NdGaO₃ (neodymium gallate) (#62) by r2SCAN (remark: 4f levels left out) => calculated least direct gap 4.69 eV [experiment: smallest direct gap = 6.29 eV (generalized ellipsometry)]